We ran r2SCAN meta-GGA on Ba5Mo4O15 (P-3m1, no. 164) and found that its largest site-resolved magnetic moment is 0.77 Bohr magnetons, its saturation magnetization is 0.00 T, its spin polarization ratio at the Fermi energy (absolute value) is 0.00 % and its energetic preference for ferromagnetism over the lowest-lying alternative ordering is -41 meV per magnetic atom.
When ZnSnBiSb (R3m, no. 160) is calculated with r²SCAN+rVV10, the real permittivity ε′ at 633 nm is 11 and the imaginary part of the dielectric constant at a wavelength of 633 nm is 10.
When MnFe2Pd3 (P4/mmm, no. 123) (using the MnFe2Co3 cell parameters) is calculated with HSE06 hybrid DFT, the theoretical electronic band gap is 0.0 eV.
We ran GGA-PBEsol on Mn3SiC (I4/mcm, no. 140) (remark: doubtful) and found that its E_form is -0.3 eV atom⁻¹.
When AuSiP (R3m, no. 160) is calculated with HSE06 hybrid DFT, the hole Fermi surface complexity factor (HSE06) is 33.0, the mh* in the lightest direction (HSE06) is 0.60 m0, the HSE06 hole effective mass along the heaviest direction is 1.01 m0, the minimum vertical separation between the two highest valence bands near the VBM (HSE06) is 0.12 eV, the assured Nv*K* for holes (HSE06) is 7.8 and the assured hole density-of-states effective mass (HSE06) is 2.60 m0.
When a two-dimensional structure of Co2AsTe2 (P6_3/mmc, no. 194) (layer count 2) is calculated with r²SCAN+rVV10, the DOS within ~0.2 eV of EF is 0.439 states/eV per atom.
When K2BaZn2Se4 (C2/m, no. 12) is calculated with r²SCAN+rVV10, the magnitude of e²qQ/h at the Ba site is 63.3 MHz, the highest ν_NQR(Ba) is 35.4 MHz, the main component Vzz of the EFG tensor at Zn is -3.67 ×10²¹ V/m², the quadrupole asymmetry parameter for zinc is 0.10, the magnitude of e²qQ/h at the Zn site is 10.8 MHz and the highest ν_NQR(Zn) is 3.24 MHz.
We ran DD-RSH-CAM on Ruddlesden-Popper Sr2SnO4 (I4/mmm) and found that its theoretical electronic band gap is 5.9 eV. In the lab, Sr2SnO4 (Cmce) shows an optical gap of 4.6 eV (roughly, at an unstated temperature, by optical absorption).
When Ca2CuO2Cl2 (calcium copper oxychloride) (I4/mmm, no. 139) is calculated with r2SCAN meta-GGA, the vibrational contribution to the free energy at 50 K is 43 meV atom⁻¹, the vibrational contribution to the free energy at 100 K is 41 meV atom⁻¹, the vibrational contribution to the free energy at 200 K is 27 meV atom⁻¹, the vibrational contribution to the free energy at 298 K is 3 meV atom⁻¹, the vibrational contribution to the free energy at 600 K is -110 meV atom⁻¹ and the vibrational contribution to the free energy at 1000 K is -318 meV atom⁻¹.
When MoO2(001) (P4_2/mnm) on top of HfN(100) (Fm-3m) is calculated with r²SCAN+rVV10, the work of separation (WoS) is 2.92 J m-2, the shortest nearest-neighbour distance across the interface is 2.08 Å and the ΔΦ (MoO2 relative to HfN) is 2.39 eV.
When Ba3Sr4Au4 (Immm) is calculated with r2SCAN meta-GGA, the shear modulus is 8.6 GPa, the tensile modulus is 23.3 GPa, the Poisson's ratio is 0.35, the density ρ is 6.39 g/cm3, the bulk modulus is 26.3 GPa and the Ranganathan–Ostoja-Starzewski anisotropy index is 0.41.
When La6YMg (P4/mmm, no. 123) is calculated with r2SCAN meta-GGA, the volume per atom is 36 A^3/atom.
We ran PBEsol+DMFT on ScCr4C4 (I4/m, no. 87) and found that its largest screened d-shell local moment in the paramagnetic phase is 0.235 Bohr magnetons, its maximum equal-time d-shell moment is 1.860 Bohr magnetons and its m*/m_band is 1.243.
We ran r2SCAN meta-GGA on PdBi (Cmc2_1, no. 36) and found that its product of resistivity and electron mean free path along the least favourable axis is 15.5 ×10⁻¹⁶ Ω m².
When SrDySi4N7 (P6_3mc, no. 186) is calculated with r2SCAN meta-GGA, the nearest-neighbour Si–N distance is 1.70 Å, the nearest-neighbour Dy–N distance is 2.31 Å and the nearest-neighbour Sr–N distance is 2.93 Å.
We ran r2SCAN meta-GGA on Sm3Mg4Ga4 (Immm) and found that its fraction of the positive contribution to thermal expansion canceled by modes with negative Grüneisen parameters at 300 K (r2SCAN) is 0.00 % and its αV/3 at 300 K (r2SCAN, full QHA) is 15.4 ×10⁻⁶ K⁻¹.
We ran r2SCAN meta-GGA on La6Sb2AsTe3 (P-1) and found that its DOS within ~0.4 eV of EF is 0.442 states/eV per atom.
We ran r2SCAN meta-GGA on NiAs-type titanium monoselenide (remark: has imaginary modes) and found that its most negative phonon frequency is -48 cm-1 and its ω_max is 287 cm-1.
When CH3O3 (P2_1/c, no. 14) is calculated with r²SCAN+rVV10 shifted to the HSE06 gap, the refractive index n (λ → ∞) is 1.56, the ε_inf is 2.43, the real refractive index (589 nm) is 1.57, the double refraction at long wavelengths is 0.138, the double refraction for 589 nm light is 0.145 and the Vd is 57.
When LuVSi (P-62m, no. 189) is calculated with r2SCAN meta-GGA, the net magnetic moment μ is 0.0 μ_B/atom.
We ran r²SCAN+rVV10 on ordered SnSe0.5Te0.5 (Pmn2_1, no. 31) (uniaxial strain ε = +2.4% along [100]) and found that its a is 4.374 Å, its unit cell dimension b is 11.91 Å, its lattice parameter c is 4.634 Å, its density ρ is 6.108 g/cm3, its average nearest-neighbor distance ⟨dNN⟩ is 2.843 Å and its minimum first-shell coordination distance d_min of Sn is 2.727 Å.
We ran HSE06 hybrid DFT on interstitial H in Sr5Ge2N6 (C2/c) and found that its charge-state transition level (1+/1-) referenced to the VBM is 2.12 eV and its charge-state transition level (1+/1-) under the CBM is 0.39 eV.
When CaMg3Cd2Bi2Sb2 (P2/m) is calculated with r2SCAN meta-GGA, the density ρ is 5.83 g/cm3, the energy relative to the most stable decomposition products is 38 meV atom⁻¹, the cohesive energy is 2.36 eV atom⁻¹ and the Fermi-level density of states is 0.04 per eV per atom.
When GdVO4(100) (I4_1/amd) on top of ZnSnSb2(101) (I-42d) is calculated with r²SCAN+rVV10, the work of separation (WoS) is 0.43 J m-2, the shortest nearest-neighbour distance across the interface is 2.04 Å and the interfacial dipole energy is 0.01 eV.